We ran r²SCAN on Ba₃Ru₂OsO₉ (space group R3̄m) and found that its net moment is 0.0 μB/atom.

When VMnIrNi (space group Pmmm) (+2% uniaxial strain along [100]) is calculated with GGA-PBEsol (remark: doubtful), the net moment is 0.3 μB/atom.

When ScPtZn (space group Cmcm) is calculated with r²SCAN, the net moment is 0.0 μB/atom.

When Ca₂RhSi (space group Pmc2₁) is calculated with r²SCAN (remark: the magnetic order is undecided), the net moment is 0.0 μB/atom.

We ran HSE on CmCl₃ (space group P6₃/m) (+3.6% shear strain between [11-20] and [1-100]) and found that its net moment is 1.8 μB/atom.

We ran PBE0 on KNd(CO₃)₂ (space group Pmn2₁) (remark: 4f moments left out) and found that its net moment is 0.0 μB/atom.

We ran r²SCAN on YFeNi₄ (space group Cmmm) and found that its net moment is 0.7 μB/atom. When YFeNi4 (alloy, P6/mmm) is measured, the saturation moment per atom is 0.6667 μB (4 K, magnetometry up to 21 kOe).

We ran r2SCAN+U on K3Cr(OH)6 (space group R-3c) and found that its net moment is 0.0 μB/atom.

When HgZn₃Se₄ (space group Pmn2₁) is calculated with r²SCAN, the net moment is 0.0 μB/atom.

We ran r2SCAN+rVV10 on Pd₂₉Se₄ (space group P4̄2m) (remark: the magnetic order is undecided) and found that its net moment is 0.2 μB/atom.

We ran PBEsol+SOC on Pt₁₀FeNi (space group P2/m) (remark: not the ground state) and found that its net moment is 0.4 μB/atom.

When K₂ZnTe₂ (space group P4₂/mcm) is calculated with r2SCAN+rVV10, the net moment is 0.0 μB/atom.

We ran r²SCAN on Zr₂Ge₂As (space group Amm2) and found that its net moment is 0.0 μB/atom.

When In₂Ga₃As₃S₃ (space group P31m) is calculated with r²SCAN, the net moment is 0.0 μB/atom.

We ran r2SCAN+U+rVV10 on KTlFeCl₅ (space group C2/c) and found that its net moment is 0.0 μB/atom.

When Sr₁₆Al₂₄PO₄₈Se₃ (space group F4̄3m) is calculated with r²SCAN (remark: the magnetic order is undecided), the net moment is 0.0 μB/atom.

We ran r²SCAN on G-phase Zr₆Co₇Al₁₆ and found that its net moment is 0.3 μB/atom.

We ran HSE on Zr3TiGe4O12 (space group Pm) and found that its net moment is 0.0 μB/atom.

We ran r²SCAN on BaFeO3 (space group Pm-3m) and found that its net moment is 0.8 μB/atom. When BaFeO3 (Pm-3m) is measured, the saturation moment per atom is 0.7 μB (cubic perovskite, powder, in a saturating field, magnetisation).

We ran r²SCAN on Ba₂CaMnN₄ (space group Pbca) and found that its net moment is 0.1 μB/atom.

We ran r²SCAN on TiNbNi₂ (space group P4/mmm) and found that its net moment is 0.0 μB/atom.

When Hf3Au2B4 (space group P-3m1) is calculated with r²SCAN, the net moment is 0.0 μB/atom.

We ran r2SCAN+rVV10 on CrNbSe₅ (space group P2₁/m) and found that its net moment is 0.4 μB/atom.

We ran HSE on Li₂HgGeO₄ (space group Pmn2₁) and found that its net moment is 0.0 μB/atom.

When EuTa2WS6 (space group P-6) is calculated with r²SCAN (remark: the magnetic order is undecided), the net moment is 0.7 μB/atom.

We ran r²SCAN on Cu3GeO5 (space group Pmma) and found that its net moment is 0.0 μB/atom.

When K₃Al₂As₃ (space group P2₁/m) is calculated with r2SCAN+rVV10, the net moment is 0.0 μB/atom.

We ran r²SCAN on TaCoCuGa (space group F4̄3m) and found that its net moment is 0.0 μB/atom.

When Na₆Ca₃Mn(CO₃)₆F₂ (space group P1) is calculated with r2SCAN+U, the net moment is 0.1 μB/atom.

We ran GGA-PBEsol on MnFePtNi₅ (space group P4/mmm) (on the lattice of MnFeCoNi5) and found that its net moment is 1.1 μB/atom.

When CeGdPt₆ (space group P4/mmm) is calculated with r²SCAN, the net moment is 0.0 μB/atom.

When HfCoNiSi₂ (space group I4̄m2) is calculated with r²SCAN, the net moment is 0.0 μB/atom.